DFT results

PET-OMAD-S (machine-learned potential) gives yttrium gallium nitride (YGaN<sub>2</sub>) (P3m1) a B<sub>0</sub> of 131 GPa.
r²SCAN predicts that magnesium platinum germanide (MgPtGe) (F-43m) has a B<sub>0</sub> of 110 GPa.
r²SCAN predicts that gadolinium cobalt nickel silicide (GdCo<sub>2</sub>Ni<sub>4</sub>Si<sub>4</sub>) (Amm2) has a B<sub>0</sub> of 183 GPa.
In the lab, BrK (NaCl structure, Fm-3m) at ambient pressure shows a bulk modulus of 14.8 GPa (298 K, adiabatic). PET-OMAD-S (machine-learned potential) predicts that rock-salt BrK (under an applied pressure of 6 GPa) has a B<sub>0</sub> of 43 GPa.
r²SCAN predicts that the Ni-Ag-Ru compound NiAgRu<sub>2</sub> (P4/mmm) has a B<sub>0</sub> of 229 GPa.
GGA-PBEsol predicts that MgZnO2 (P3m1) (-1% biaxial strain in the (0001) plane) has a B<sub>0</sub> of 138 GPa.
r²SCAN gives lithium cadmium arsenide (Li<sub>6</sub>Cd<sub>3</sub>As<sub>4</sub>) (R3m) a B<sub>0</sub> of 47 GPa.
PET-OMAD-S (machine-learned potential) predicts that TiSiRu2 (P4/mmm) has a B<sub>0</sub> of 243 GPa.
PET-MAD-S 1.6 (machine-learned potential) gives C<sub>2</sub>SiTa (R-3m) a B<sub>0</sub> of 262 GPa.
r²SCAN gives nickel beryllium boride (NiBeB) (Pnma) a B<sub>0</sub> of 226 GPa.
PET-OMAD-S (machine-learned potential) predicts that the W-Mo-Ru compound WMoRu<sub>6</sub> (P-6m2) has a B<sub>0</sub> of 304 GPa.
r²SCAN gives lanthanum rhodium boride (LaRh<sub>3</sub>B<sub>2</sub>) (P6/mmm) (non-spin-polarized) a B<sub>0</sub> of 210 GPa.
PET-OMAD-S (machine-learned potential) gives hafnium niobium nitride (HfNbN<sub>2</sub>) (P-6m2) a B<sub>0</sub> of 265 GPa.
When HgO (Pnma) is measured, the bulk modulus is 44 GPa (powder, high-pressure X-ray diffraction). r²SCAN predicts that montroydite (HgO) (Pnma) has a B<sub>0</sub> of 41 GPa.
r²SCAN gives the Nb-Cr-Ni-Sn compound NbCrNi<sub>2</sub>Sn<sub>2</sub> (P6<sub>3</sub>/mmc) a B<sub>0</sub> of 142 GPa.
GGA-PBEsol predicts that the Ta-Ti-Mo compound TaTiMo (P3m1) has a B<sub>0</sub> of 194 GPa.
r2SCAN+rVV10 gives RbVO2F (Pmm2) a B<sub>0</sub> of 65 GPa.
PET-OMat-S (machine-learned potential) predicts that the Mo-Al compound Mo<sub>2</sub>Al<sub>3</sub> (I4/mmm) has a B<sub>0</sub> of 141 GPa.
In experiments on HfO2 (PbCl2 type, Pnma), the bulk modulus is 340 GPa. MACE-MPA-0 (machine-learned potential) predicts that rutile HfO<sub>2</sub> (P4<sub>2</sub>/mnm) has a B<sub>0</sub> of 211 GPa.
Experimentally, unstrained CdTe (F-43m) has a bulk modulus of 42.1 GPa. optB88-vdW predicts that cinnabar CdTe (P3<sub>1</sub>21) (at the lattice parameters of HgTe) has a B<sub>0</sub> of 29 GPa.
r²SCAN predicts that lithium tantalum sulfide (LiTaS<sub>2</sub>) (R3m) has a B<sub>0</sub> of 90 GPa.
r2SCAN+rVV10 predicts that thallium cobalt aluminum oxide (TlCo<sub>2</sub>AlO<sub>6</sub>) (C2/m) has a B<sub>0</sub> of 133 GPa.
r2SCAN+rVV10 gives rubidium lithium oxide (RbLiO) (P2<sub>1</sub>/m) a B<sub>0</sub> of 30 GPa.
GGA-PBEsol gives BInNP (R3m) a B<sub>0</sub> of 136 GPa.
r²SCAN gives KZn4As3 (#123) a B<sub>0</sub> of 38 GPa.
PET-OMat-S (machine-learned potential) gives Fe<sub>2</sub>GeSi (P2<sub>1</sub>) a B<sub>0</sub> of 176 GPa.
GGA-PBEsol gives AlAsGa<sub>2</sub>P<sub>2</sub> (P3m1) a B<sub>0</sub> of 81 GPa.
GGA-PBEsol gives magnesium zinc oxide (Mg<sub>3</sub>ZnO<sub>4</sub>) (Pm-3m) a B<sub>0</sub> of 166 GPa.
Experiment gives BrCs (Pm-3m) a bulk modulus of 16 GPa (cubic, 293 K, polycrystalline average calculated from single-crystal elastic data). PET-OMAD-S (machine-learned potential) gives CsCl-type BrCs a B<sub>0</sub> of 15 GPa.
As measured, InSe (γ, R3m) has a bulk modulus of 24 GPa (single crystal, single-crystal XRD). PET-OMAD-S (machine-learned potential) predicts that indium selenide (InSe) (Pnnm) has a B<sub>0</sub> of 30 GPa.
In the lab, Be (hcp, P63/mmc) at ambient pressure shows a bulk modulus of 110 GPa. PET-OMAD-S (machine-learned potential) predicts that Be (P6<sub>3</sub>/mmc) (under an applied pressure of 6 GPa) has a B<sub>0</sub> of 141 GPa.
GGA-PBE predicts that PdBe (Pm-3m) (on the lattice of PdCu) has a B<sub>0</sub> of 65 GPa.